cubic KNpO3 [Pm-3m, No. 221] / DFT-r2SCAN / mean atomic volume: 15.7 Å3/atom
B2 RhGa / r²SCAN+SOC / mean atomic volume: 13.6 Å3/atom; vs expt.: volume = 13.55 Å³/atom (diffraction)
cubic PdO2 [Pa-3, No. 205] / DFT-r2SCAN / mean atomic volume: 9.8 Å3/atom
RaPdH2 [P3121] / DFT-r2SCAN / mean atomic volume: 17.6 Å3/atom
CaAl2Si2-type BaMg2As2 / r²SCAN+rVV10 / mean atomic volume: 26.7 Å3/atom
zinc-blende AlP [F-43m], at 1.5 GPa / GFN1-xTB (tight binding) / mean atomic volume: 21.1 Å3/atom
hexagonal GdGaAl [P6_3/mmc, No. 194] / DFT-r2SCAN / mean atomic volume: 21.8 Å3/atom
TiPtAl [P-62m] / DFT-r2SCAN / mean atomic volume: 16.0 Å3/atom
orthorhombic TlBaBr3 [Pnma, No. 62] / r²SCAN+rVV10 / mean atomic volume: 35.4 Å3/atom
LiPt2 [P63/mmc] / DFT-r2SCAN / mean atomic volume: 16.7 Å3/atom; vs expt.: LiPt2 (Fd-3m): volume = 18.29 Å³/atom (diffraction)
PbPd(CO3)2 [P-1] / B3LYP / mean atomic volume: 15.4 Å3/atom
tetragonal BaCu2Se2 [I4/mmm, No. 139] / DFT-PBE / mean atomic volume: 22.1 Å3/atom; vs expt.: volume = 21.52 Å³/atom (diffraction)